DFT results

Formula  Symmetry  Case  Functional  Result  experiment
Cs$_{2}$LuF$_{5}$  Amm2  -  r²SCAN  atomic volume 20.4 A^3/atom  -
CoSbOF$_{3}$  C2/m  -  r2SCAN+U  ρ 4.64 g/cc; E$_{compound}$ − E$_{competing}$ phases 46 meV atom⁻¹  -
CsMg$_{4}$P$_{3}$  P4/mmm  -  HSE06  calculated band gap E$_{g}$ 2.03 eV  -
NaZnP  P6$_{3}$/mmc  -  HSE06  total magnetic moment per atom 0.00 Bohr magnetons per atom  -
(10-11) Pt$_{2}$B surface  P6$_{3}$/mmc  -  r2SCAN+rVV10  E$_{surf}$ 1.64 J m⁻²  -
HfS2  I41/amd  -  HSE06  calculated smallest direct gap 1.90 eV  -
alpha-tantalum hemicarbide  P-3m1  ε$_{biax}$ = -2.4% in the (0001) plane  PBEsol  atomic volume 13.2 A^3/atom  unstrained Ta2C (P-3m1): volume 13.77 Å³/atom (293 K, diffraction)
In$_{3}$Te$_{4}$  R-3m  -  r2SCAN+rVV10  atomic volume 31.0 A^3/atom  -
PbFeO(BO$_{3}$)  Pnma  -  r²SCAN  ρ 6.34 g/cc; E$_{compound}$ − E$_{competing}$ phases 10 meV atom⁻¹; E$_{coh}$ 5.49 eV per atom  -
K$_{2}$Bi$_{2}$SnSe$_{6}$  P-31m  -  r2SCAN+rVV10  total magnetic moment per atom 0.00 Bohr magnetons per atom  -
(010) Na$_{2}$Au$_{2}$TeSe surface  Amm2  film 9.3 angstroms in thickness  HSE06  CBM depth below vacuum 2.91 eV  -
Li$_{4}$ScAl$_{3}$  Im-3m  -  r²SCAN  formation enthalpy -0.05 eV per atom  -